First-principles data

hybrid DFT (HSE06) gives chalcopyrite silver aluminum disulfide (-1% biaxial strain in the (100) plane) a volume of 21 Å³/atom. Measurements on unstrained AgAlS2 (I-42d) find a volume of 20.80 Å³/atom (diffraction).
r2SCAN+rVV10 predicts that Ag2SiTe3 [Cm] has a volume of 30 Å³/atom.
r2SCAN+D4 gives Lu₂TeSeH₂ [P6̄m2, No. 187] (1 + 1 superlattice) a volume of 17 Å³/atom.
DFT (r2SCAN) predicts that ZrCo₆Ge₆ (zirconium cobalt germanide) [P6/mmm, No. 191] has a volume of 13 Å³/atom. When it is measured, the volume is 13.32 Å³/atom (diffraction).
r2SCAN+D3(BJ) gives WNb₂S₆ (tungsten niobium sulfide) [P6̄m2, No. 187] (at 2 GPa) a volume of 19 Å³/atom.
r2SCAN+rVV10 gives Hg₃Cd₈CrTe₁₂ (mercury cadmium chromium telluride) [P1, No. 1] a volume of 34 Å³/atom.
DFT (PBEsol) predicts that MoCoSi (molybdenum cobalt silicide) [F4̄3m, No. 216] has a volume of 14 Å³/atom.
DFT (r2SCAN) predicts that HfTi4N [C2/c] (+1.2% biaxial strain in the (010) plane) has a volume of 16 Å³/atom.
DFT-LDA gives Sc₂GeSe [R3̄m, No. 166] a volume of 19 Å³/atom.
DFT-LDA predicts that CaCu₂GeTe₄ [I4̄2m, No. 121] has a volume of 29 Å³/atom.
DFT (r2SCAN) predicts that Sr2AgInAsPH2 [R3m] has a volume of 22 Å³/atom.
DFT (r2SCAN) gives La₂Pt₄AgAs₃ (lanthanum platinum silver arsenide) [P4̄m2, No. 115] a volume of 20 Å³/atom.
PET-MAD-S 1.6 (machine-learned potential) predicts that tungsten(IV) oxide [Fm3̄m, No. 225] (-1% biaxial strain in the (001) plane) has a volume of 9 Å³/atom. As measured, unstrained WO2 (P21/c) has a volume of 11.09 Å³/atom (diffraction).
DFT (r2SCAN) gives MgGeSe₃ [R3̄, No. 148] a volume of 23 Å³/atom.
DFT (r2SCAN) predicts that BaBi2Nb2O9 [I4/mmm] has a volume of 14 Å³/atom.
PBE0-1/3 gives In₂SiGeO₆ [P31m, No. 157] a volume of 14 Å³/atom.
DFT (PBEsol) predicts that tantalum(II) oxide [R3̄m, No. 166] (at 16 GPa) has a volume of 10 Å³/atom. In the lab, TaO (Fm-3m) at ambient pressure shows a volume of 10.50 Å³/atom (diffraction).
N12 gives Au2Ga2Te3Se [C2] a volume of 28 Å³/atom.
DFT (r2SCAN) predicts that NaSbN₂ [Pna2₁, No. 33] has a volume of 16 Å³/atom.
SCAN+rVV10 gives TlKF₂ (thallium potassium fluoride) [R3̄m, No. 166] a volume of 20 Å³/atom.
rev-vdW-DF2 gives HfSn₄Se₁₀ (hafnium tin selenide) [P3̄m1, No. 164] (+0.5% biaxial strain in the (0001) plane) a volume of 26 Å³/atom.
DFT (r2SCAN) predicts that a random alloy of SrCaCuO3 [Immm] has a volume of 13 Å³/atom.
DFT (r2SCAN) predicts that intermetallic MnCo₆Al₅ [Cmmm, No. 65] has a volume of 11 Å³/atom.
WC gives lanthanum lutetium oxide [R3̄, No. 148] a volume of 15 Å³/atom.
DFT-LDA predicts that half-Heusler NiMnSb has a volume of 16 Å³/atom. Experiment gives it a volume of 17.35 Å³/atom (diffraction).
DFT (r2SCAN) predicts that intermetallic La₈AgSn₂ [C2/m, No. 12] has a volume of 33 Å³/atom.
DFT (r2SCAN) gives Pd₂Te₃ (palladium telluride) [P3̄m1, No. 164] a volume of 24 Å³/atom.
DFT (r2SCAN) predicts that Cd₂TeS [P4̄m2, No. 115] has a volume of 30 Å³/atom.
DFT (r2SCAN) gives Hf5BN4 [I4/m] a volume of 12 Å³/atom.
Stillinger-Weber (force field) gives Zn4SSe2Te [R3m] a volume of 24 Å³/atom.
hybrid DFT (HSE06) predicts that Mg₃SeS₂ [Cc, No. 9] has a volume of 24 Å³/atom.
DFT (r2SCAN) predicts that FrLiZnS₂ (francium lithium zinc sulfide) [I4̄m2, No. 119] has a volume of 24 Å³/atom.